Simulation summary

compound  space group  case  functional  remark  result  expt.
GdVO3  P-1  -  DFT-HSE06  -  calculated least direct gap 2.96 eV  -
Cu2InGaSe4  I-42m  at 300 K  DFT-r2SCAN  -  lattice thermal conductivity within one 100 nm grain (a) 3.0 W/(m K); lattice thermal conductivity within one 100 nm grain (b) 3.0 W/(m K); lattice thermal conductivity within one 100 nm grain (c) 2.2 W/(m K)  -
In0.375Ga0.625N/In0.3125Ga0.6875N on In0.375Ga0.625N(10−10)  -  -  HSE06+SOC  -  electron barrier from the first layer into the second 0.0693 eV; calculated first layer's gap 1.88 eV; calculated second layer's gap 1.91 eV  -
CrRh2(0 0 1) surface  I4/mmm  11.0 Å film  PBEsol+DMFT  -  largest lasting moment of a d shell in the paramagnet 0.646 μB; largest instantaneous moment of a d shell 2.165 μB; mass enhancement of the quasiparticles 1.444  -
Sc4AsSeS2  P2/m  -  DFT-r2SCAN  -  interband ε2 (0.5 eV) 33; interband ε2 (0.75 eV) 28; interband ε2 (1 eV) 13; interband ε2 (1.25 eV) 6.9; interband ε2 (1.5 eV) 4.7; interband ε2 (2 eV) 3.6  -
Ca2Pd4Ga5  Fmmm  -  DFT-r2SCAN  -  states at the Fermi level per eV per atom of its element (Ca 3d) 0.37; states at the Fermi level per eV per atom of its element (Pd 4d) 0.21; states at the Fermi level per eV per atom of its element (Ga 4s) 0.043; states at the Fermi level per eV per atom of its element (Ga 4p) 0.48  -
InAlPSb  R3m  -  DFT-r2SCAN  -  lowest optical phonon at the zone centre (negative if imaginary) 33.36 cm⁻¹  -
beta1-Cu3Al  Fm-3m  dilute Ag solute  DFT-r2SCAN  it replaces Cu; with a chemical potential of -0.06 eV for the replaced atom  heat of solution from its element 0.56 eV  -
NdB3O6  C2/c  at 600 K  DFT-r2SCAN  -  lattice thermal conductivity within one 100 nm grain (a) 4.2 W/(m K); lattice thermal conductivity within one 100 nm grain (b) 1.8 W/(m K); lattice thermal conductivity within one 100 nm grain (c) 1.8 W/(m K)  -
SrMgAu2In2  P-3m1  -  r2SCAN+SOC  -  density of states within about 0.2 eV of the Fermi level 0.368 states/eV per atom  -
Pb7HgTe8  Pmmm  Al-for-Pb substitution (AlPb) (site 2 of 4), 1 in 14  DFT-r2SCAN  -  calculated gap between filled and empty levels 0.000 eV  -
pre-perovskite PbTiO3  I4/m  F-for-O substitution (FO), site 8h at 0.26 0.55 0  r2SCAN with HSE06 band edges  further charges may be stable  transition level above valence band (+1/0) 2.93 eV; transition level below conduction band (+1/0) 0.58 eV  -
CuRhF6  R-3  Cu 2p photoelectron line, reference: copper, in space group 225  DFT-r2SCAN  Divalent Cu's line probably comes out about 1.5 eV too low, so even the shift's sign may be wrong; Its screening part is beyond any in our tests, so the electrons may have settled in a wrong state  initial state part of the shift 0.98 eV; screening part of the shift -3.02 eV  -
Sc5In2Ga2  Cmce  -  DFT-r2SCAN  -  electrons per atom (filled shells, Sc 3d) 1.7; band centre from the Fermi level (filled shells, Sc 3d) -1.44 eV; electrons per atom (filled shells, In 5s) 1.3; band centre from the Fermi level (filled shells, In 5s) -5.64 eV; electrons per atom (filled shells, In 5p) 2.5; band centre from the Fermi level (filled shells, In 5p) -1.84 eV  -
Sr3CaS4  Cmmm  -  DFT-r2SCAN  -  formation energy -2.45 eV/atom  -
V2S3  P21/m  -  DFT-r2SCAN  -  elastic constant (C44) 57.5 GPa; elastic constant (C55) 50.0 GPa; elastic constant (C66) 50.4 GPa; elastic constant (C15) -2.5 GPa; elastic constant (C25) 6.3 GPa; elastic constant (C35) 13.5 GPa  -
NaCeSe2  R-3m  -  r2SCAN+rVV10  -  rms displacement along one axis at 298 K (Na) 0.142 Å; rms displacement along one axis at 298 K (Ce) 0.092 Å; rms displacement along one axis at 298 K (Se) 0.098 Å  -
Y2RhSn4  Amm2  -  DFT-r2SCAN  -  interband ε2 (0.5 eV) 39; interband ε2 (0.75 eV) 39; interband ε2 (1 eV) 32; interband ε2 (1.25 eV) 20; interband ε2 (1.5 eV) 16; interband ε2 (2 eV) 21  -
Y6CoO12  R-3  -  DFT-HSE06  -  volume 13.0 Å³/atom  -
Cl  Cmce  -  rev-vdW-DF2  -  volume 25.8 Å³/atom  volume 27.53 Å³/atom (22 K, diffraction)
MgTaRu2  P4/mmm  -  DFT-r2SCAN  -  states at Fermi level with spin-orbit coupling 0.50 per eV per atom; cohesive energy with spin-orbit coupling 5.76 eV/atom  -
perovskite LaScO3  -  La self-interstitial (La_i), in the growth that favours it most  r2SCAN with HSE06 band edges  further charges may be stable  formation energy with Fermi level at valence band top (charge +3) -5.24 eV; formation energy with Fermi level at valence band top (charge +1) 3.44 eV; formation energy with Fermi level at valence band top (charge 0) 8.19 eV; formation energy with Fermi level at valence band top (charge -1) 12.83 eV  -
ZnGaSnSb3(1 0 0) surface  Imm2  8.8 Å film  rev-vdW-DF2  -  density of states within about 0.2 eV of the Fermi level 0.271 states/eV per atom  -
Sr3InP3  Pnma  -  r2SCAN+rVV10  without LO-TO splitting  highest zone-center phonon 314 cm-1  -
BiCu24As7S32  P-42m  -  HSEsol  -  formation energy -0.32 eV/atom  -
LaAgGa2  Pnma  -  DFT-r2SCAN  -  electrons per atom (filled shells, Ga 4s) 1.1; band centre from the Fermi level (filled shells, Ga 4s) -6.65 eV; electrons per atom (filled shells, Ga 4p) 2.1; band centre from the Fermi level (filled shells, Ga 4p) -2.88 eV  -
ZrRuCoMg  F-43m  -  DFT-PBEsol  -  density of states within about 0.2 eV of the Fermi level 0.802 states/eV per atom; mean Fermi velocity 3.617 10⁵ m/s; shear modulus (Hill average) 69.97 GPa; Young's modulus (Hill average) 182.3 GPa; elastic constant C11 245.1 GPa; elastic constant C12 108.5 GPa  -
CH3NH3F  R3m  -  r2SCAN+rVV10  -  hole mass (in the ab plane) 4.5 m_e; hole mass (along c) 3.9 m_e  -
Tl3Ga3Se4Te2  -  sheet  PBE0@PBE  doubtful  ionization potential 5.87 eV  -
MgSnAsP  I212121  -  r2SCAN+rVV10  -  hole mass (along c) 0.55 m_e; hole mass (along a) 0.58 m_e; hole mass (along b) 0.63 m_e  -
CaNi5As2  Immm  -  DFT-r2SCAN  -  shear modulus 58.2 GPa; Young's modulus 153 GPa; Poisson ratio 0.31; density 7.21 g/cm³; hydrostatic bulk modulus 135 GPa; universal anisotropy index 0.58  -
Mg(ClO3)2·2H2O  P21/c  -  r2SCAN+rVV10  -  electron mass (along b) 2.2 m_e; electron mass (along a) 2.2 m_e; electron mass (normal to the ab plane) 3.9 m_e  -